First-principles data

## CaZnSbF in P4/nmm, no. 129
DFT (LDA) results
lowest optical phonon frequency at Γ (imaginary shown as negative): 46.79 cm-1

## Rb₂SiBrF₅ in P4/nmm, no. 129
QSGW results
calculated band gap E_g: 9.74 eV

## Rb₂SnO₂ in P2₁/m, no. 11
DFT (r2SCAN) results
ρ: 4.14 g/cc
energy relative to competing phases: 33 meV atom⁻¹
cohesive energy per atom: 3.55 eV/atom

## SrPb₄Te₅ in I4/mmm, no. 139
hybrid DFT (HSE06) results
calculated band gap E_g: 1.45 eV

## LiY₂IrI₂ in P3̄m1, no. 164
a learned potential, which relaxed it where DFT didn't results
V (MLIP-relaxed): 27.01 Å3/atom
formation energy after relaxation with a machine-learned potential only: -1.126 eV/atom
MLIP hull distance at the MLIP-optimized geometry: 67 meV atom⁻¹

## ordered In₀.₂₅Ga₀.₇₅N in P3m1, no. 156, +0.5% isotropic strain within the (0001) plane
PBE0@PBE results
calculated E_g (direct): 2.270 eV
expt.: In0.25Ga0.75N (alloy, P63mc): band gap 2.55 eV (film, 105 nm, 295 K, optical transmission)

## ZrPtGe in F-43m, -3% uniaxial strain along [110], other dimensions held
SevenNet-l3i5 (machine-learned potential) results
lowest optical phonon frequency at Γ (imaginary shown as negative): 174.8 cm-1

## Ag₂WO₄ in P1, no. 1
hybrid DFT (HSE06) results
calculated minimum direct band gap: 3.04 eV
expt.: Ag2WO4 (Fd-3m): band gap 3.21 eV (powder, diffuse reflectance)

## AlB₂N₂P in I4̄m2, no. 119, +2.4% isotropic strain within the (001) plane
GW (G₀W₀@PBE) results
calculated E_g (direct): 2.295 eV

## CuS in F4̄3m, no. 216, wavelength: 1240, thickness: 200
DFT (r2SCAN) results
a*: -5
b*: 63
C* value in CIELAB colour space: 63
solar absorptivity of a planar surface: 24 %
luminous transmittance in daylight (200 nm film): 1 %
width of the photon-energy interval showing hyperbolic behaviour: 0.00 eV

## Y₃Zr₇Si₆ in Pm, no. 6
DFT (r2SCAN) results
ρ: 5.39 g/cc
cohesive energy per atom: 5.82 eV/atom
total DOS at the Fermi energy: 0.579 per eV per atom

## rhombohedral double perovskite Ba₂BiTaO₆
MACE-MPA-0 (machine-learned potential) results
cell volume per atom: 16.3 Å3/atom

## Nb₈C₃N₅ in Pmmm, no. 47
DFT-PBE results
density of states N(E) averaged over approximately E_F ± 0.4 eV: 0.421 states/eV per atom

## half-Heusler TiPtSn in F4̄3m, no. 216
r2SCAN+rVV10 results
ρ: 10.23 g/cc
cohesive energy per atom: 5.77 eV/atom

## TiSnSe4 in Pmn21, sheet, 2 layers
rVV10 results
cleavage energy: 0.40 J/m2

## La₂YBi₃Te₂ in I4/mmm, no. 139
phonons alone in PBEsol, at 300 K results
electron λ_mfp(300 K): 15.2 nm

## Y₃Al₁₁ in Immm, no. 71
DFT-PBE results
ρ: 3.42 g/cc
energy relative to competing phases: 37 meV atom⁻¹
cohesive energy per atom: 3.93 eV/atom
total DOS at the Fermi energy: 0.34 per eV per atom

## In3AlAs2Te3 in Cm
a calculation of effective masses (r2SCAN on HSE06's structure, without spin-orbit coupling) results
smallest principal value of the conduction-band effective mass tensor: 0.09 m0
effective electron mass m_n* in the direction of largest mass: 0.12 m0
electron density-of-states effective mass: 0.10 m0
energy of the next band above the CBM at the same k-point, relative to the CBM: 1.21 eV
closest approach in energy of the next band to the lowest conduction band in the vicinity of the CBM: 1.09 eV
direction-averaged hole mass: 0.65 m0

## ZrCuSiAs-type LaZnAsO in P4/nmm, no. 129
r2SCAN+rVV10 results
formation enthalpy: -2.11 eV/atom

## ordered TlSe₀.₅S₀.₅ in Fmmm, no. 69
r2SCAN+rVV10 results
ρ: 7.96 g/cc
energy relative to competing phases: 4 meV atom⁻¹
cohesive energy per atom: 2.97 eV/atom

## Pt2Mo-type VNi₂
DFT-PBEsol results
lowest optical phonon frequency at Γ (imaginary shown as negative): 190.9 cm-1

## PbHfBr₆ in P3̄1c, no. 163
r2SCAN+rVV10 results
cell volume per atom: 32.4 Å3/atom

## CdBeGeSe₄ in I4̄, no. 82
r2SCAN with spin-orbit coupling results
Δ_SO (r2SCAN+SOC): 0.392 eV
r²SCAN spin-splitting energy ΔE at the VBM: 18 meV
Rashba parameter at the VBM (r2SCAN): 0.29 eV Å
r2SCAN share of the spin texture along one axis near the VBM: 50 %
r2SCAN spin splitting at the conduction band minimum: 0.000 meV

## HgIr₂S₄ in Fd3̄m, no. 227
hybrid DFT (HSE06) results
calculated band gap E_g: 1.87 eV

## Cs5(O2)2(OH)3·H2O in P1
hybrid DFT (HSE06) results
calculated minimum direct band gap: 2.27 eV

## Li₃AlGeO₅ in C2/c, no. 15
DFT (r2SCAN) results
cell volume per atom: 8.1 Å3/atom

## HfVSe₄ in C2/m, no. 12, 2D sheet, 2-layer stack
DFT-PBEsol results
net magnetization: 0.19 μB/atom

## HgZn2SeTe2 in I-4m2
Stillinger-Weber (force field) results
lowest optical phonon frequency at Γ (imaginary shown as negative): 58.96 cm-1

## TiSi4C5 in P3m1
DFT-PBE results
bulk modulus B_0: 202 GPa

## In(OH)₂F·H₂O in P2₁, no. 4
hybrid DFT (HSE06) results
calculated minimum direct band gap: 5.29 eV

## MnCl₃ in P3₂12, no. 153, 2D sheet, 1L
rVV10 results
remark: not the ground state
cleavage energy: 0.20 J/m2

## CsRb(BF4)2 in R-3m
DFT (r2SCAN) results
static k value: 4.7